Calculations on NaInS2 (space group C2/m) with DFT (PBEsol) yield a mean linear thermal expansion coefficient at 300 K of 18.32 10⁻⁶/K, a mean Grüneisen parameter at 300 K of 1.476, a heat capacity at constant pressure at 300 K of 95.72 J/(mol K) and an entropy at 298.15 K of 130.24 J/(mol K).
With DFT (PBEsol), we obtain for B2 RuAl (space group Pm-3m) a mean linear thermal expansion coefficient at 300 K of 7.826 10⁻⁶/K, a mean Grüneisen parameter at 300 K of 1.820, a heat capacity at constant pressure at 300 K of 45.86 J/(mol K) and an entropy at 298.15 K of 50.96 J/(mol K).
Calculations on rocksalt CsF with DFT (PBE) yield a mean linear thermal expansion coefficient at 300 K of 43.73 10⁻⁶/K, a mean Grüneisen parameter at 300 K of 1.931, a heat capacity at constant pressure at 300 K of 52.56 J/(mol K) and an entropy at 298.15 K of 97.04 J/(mol K). Measurements on CsF (Fm-3m) find a linear thermal expansion coefficient of 32 10⁻⁶/K (295 K), a Grüneisen parameter of 1.49 (298.15 K, thermodynamic), a heat capacity of 51.1 J/(mol K) (298 K) and a standard entropy of 92.8 J/(mol K) (298 K).
With PET-OMAD-S (machine-learned potential), we obtain for NaCl-type KI a mean linear thermal expansion coefficient at 300 K of 40.08 10⁻⁶/K, a mean Grüneisen parameter at 300 K of 1.494, a heat capacity at constant pressure at 300 K of 52.00 J/(mol K) and an entropy at 298.15 K of 109.90 J/(mol K). Experiment gives KI (Fm-3m) a linear thermal expansion coefficient of 42 10⁻⁶/K (single crystal), a Grüneisen parameter of 1.63 (298.15 K, thermodynamic), a heat capacity of 52.93 J/(mol K) (298 K) and a standard entropy of 106.3 J/(mol K) (298.15 K, evaluated compilation).
With PET-OMAD-S (machine-learned potential), we obtain for rocksalt ZrC (at 16 GPa) a mean linear thermal expansion coefficient at 300 K of 4.848 10⁻⁶/K, a mean Grüneisen parameter at 300 K of 1.604, a heat capacity at constant pressure at 300 K of 36.56 J/(mol K) and an entropy at 298.15 K of 31.08 J/(mol K). When ZrC (B1, Fm-3m) at ambient pressure is measured, the linear thermal expansion coefficient is 6.73 10⁻⁶/K. When ZrC (Fm-3m) at ambient pressure is measured, the heat capacity is 9.13 cal/(mol K) (298.15 K) and the standard entropy is 7.96 cal/(mol K) (single crystal, 298.15 K).
With DFT (PBEsol), we obtain for B2 IrAl (space group Pm-3m) a mean linear thermal expansion coefficient at 300 K of 7.735 10⁻⁶/K, a mean Grüneisen parameter at 300 K of 2.063, a heat capacity at constant pressure at 300 K of 45.50 J/(mol K) and an entropy at 298.15 K of 54.82 J/(mol K).
With DFT (PBEsol), we obtain for ordered BeTe0.5Se0.5 (space group P-4m2) a mean linear thermal expansion coefficient at 300 K of 7.360 10⁻⁶/K, a mean Grüneisen parameter at 300 K of 0.875, a heat capacity at constant pressure at 300 K of 40.68 J/(mol K) and an entropy at 298.15 K of 48.40 J/(mol K).
Calculations on carobbiite (KF) with DFT (PBEsol) yield a mean linear thermal expansion coefficient at 300 K of 32.60 10⁻⁶/K, a mean Grüneisen parameter at 300 K of 1.581, a heat capacity at constant pressure at 300 K of 49.40 J/(mol K) and an entropy at 298.15 K of 66.34 J/(mol K). In the lab, KF (Fm-3m) shows a linear thermal expansion coefficient of 31.7 10⁻⁶/K (NaCl structure, 300 K, dilatometer), a Grüneisen parameter of 1.48 (expansion), a heat capacity of 49.04 J/(mol K) (298 K) and a standard entropy of 66.57 J/(mol K) (298 K).